Crystal; Symmetry; Case; Theory; Remark; Result; experiment
HfNiSi; F-43m; T = 300 K; r2SCAN meta-GGA; -; "lattice thermal conductivity 29 W/(m·K); lattice thermal conductivity κ_l in the absence of isotopic disorder 30 W/(m·K); lattice thermal conductivity at a grain size of 100 nm 8.8 W/(m·K); lattice thermal diffusivity (D_lat) 12 mm²/s; volumetric specific heat at constant volume 2.34 MJ/(m³ K); C_v-weighted anharmonic phonon linewidth as % of frequency 0.47"; -
TiVW; Imma; -; r2SCAN meta-GGA; -; "modulus of rigidity 50.6 GPa; Young's modulus 140 GPa; ν 0.38; ρ 9.86 g cm⁻³; bulk modulus under hydrostatic loading 192 GPa; universal anisotropy index A^U 0.26"; -
CoRh2Te6; C2/m; -; r²SCAN+rVV10; -; atomic volume 24 A^3/atom; -
AuAlCr4S8; F-43m; -; r²SCAN and HSE06; -; maximum polar-mode LO frequency ω_LO 428 cm⁻¹; -
α-Sr2VO4; I4/mmm; ε_biax = +2.4% in the (100) plane, all other strains zero; AM05; -; calculated band gap 0.0 eV; Sr2VO4 (I4/mmm): band gap 0.2 eV (film, optical conductivity)
CsBa2Pd2Si15; Imma; -; r2SCAN meta-GGA; -; "modulus of rigidity 37 GPa; Young's modulus 96 GPa"; -
LaMgZn; P-62m; -; r2SCAN meta-GGA; -; "elastic constant C11 62.9 GPa; elastic constant C12 32.5 GPa; elastic constant C13 34.1 GPa; elastic constant C33 79.0 GPa; elastic constant C44 32.2 GPa"; -
AgGeSbO5; C2/c; Ag(Sb), at the defect's most favorable μ limit; r²SCAN with HSE06 band edges; further charges may be stable; "formation energy at the VBM for charge state -2 7.31 eV; formation energy at the VBM for charge state -3 9.91 eV"; -
CaBiSe2F; P4/nmm; T = 300 K; r²SCAN+rVV10; -; "median velocity of phonons carrying heat along the worst-conducting direction 1.3 km s⁻¹; median lifetime of the phonons responsible for heat conduction along the hardest heat-flow direction 13 ps"; -
γ-TaON(010); -; TaON-terminated, with TaON beneath; r2SCAN meta-GGA; -; out-of-plane displacement of outer tantalum atoms (positive away from the slab centre) -0.10 Å; -
Y5CoHg4; P4/mmm; -; r2SCAN meta-GGA; -; formation energy -0.5 eV/atom; -
HfZrO4; Pc; v(O)–W(Hf) center, chemically ordered alloy; HSE06 hybrid DFT; -; "(+/0) donor level above the valence band 3.77 eV; donor ionization energy (+/0) 1.81 eV; (0/2-) transition level above the valence band 4.56 eV; (0/2-) transition level below the conduction band 1.03 eV"; -
baghdadite (Ca3ZrSi2O9); -; Ho(Ca), 4e site, x = 0.12, y = 0.17, z = 0.09, in the growth limit that most favours the defect; r²SCAN with HSE06 band edges; further charges may be stable; defect formation energy at mid-gap -0.97 eV; -
Y5Co2Sn; I4/mcm; -; r2SCAN meta-GGA; -; electronic density of states at the Fermi level N(E_F) 0.46 per eV per atom; -
Ba8AuP5; I-4; -; r²SCAN+rVV10; -; "distance to the convex hull 0.0 meV atom⁻¹; cohesion energy 4.04 eV/atom; ρ 5.19 g cm⁻³; heat of formation with spin-orbit effects included -1.226 eV/atom"; -
Ra3PaO6; R-3; -; r2SCAN meta-GGA; -; formation energy -3.0 eV/atom; -
Sc5O7(101); C2/m; O-terminated, with O and O beneath; r2SCAN meta-GGA; -; workfunction 2.7 eV; -
CaMgLaAg(110); P4mm; t_film = 10.6 Å; r²SCAN+SOC; -; surface energy γ 0.8 J/m^2; -
Cs3K3HgF8; R-3m; -; r2SCAN meta-GGA; -; "distance to the convex hull 37 meV atom⁻¹; cohesion energy 3.45 eV/atom; ρ 4.13 g cm⁻³; heat of formation with spin-orbit effects included -2.636 eV/atom"; -
Ta2Te3O14; P21/c; neutral v(O), in the oxygen-rich limit; r2SCAN meta-GGA; -; ΔE_f 2.4 eV; -
C12H18BBrN3P; P-1; -; r²SCAN+rVV10; -; distance between the nearest carbon and bromine atoms 1.90 Å; -
LaPt4Pd; P-6m2; -; PET-MAD-S 1.6 (machine-learned potential); without LO-TO splitting; ω_max(Γ) 223 cm⁻¹; -
RuPtAl2; P4/mmm; -; r2SCAN meta-GGA; -; "reflectivity for light of wavelength 450 nm 42 %; reflectivity for light of wavelength 550 nm 47 %; reflectivity for light of wavelength 633 nm 49 %; reflectivity for light of wavelength 650 nm 48 %"; -
YRuCu; Pnma; -; r2SCAN meta-GGA; -; compression modulus 117 GPa; -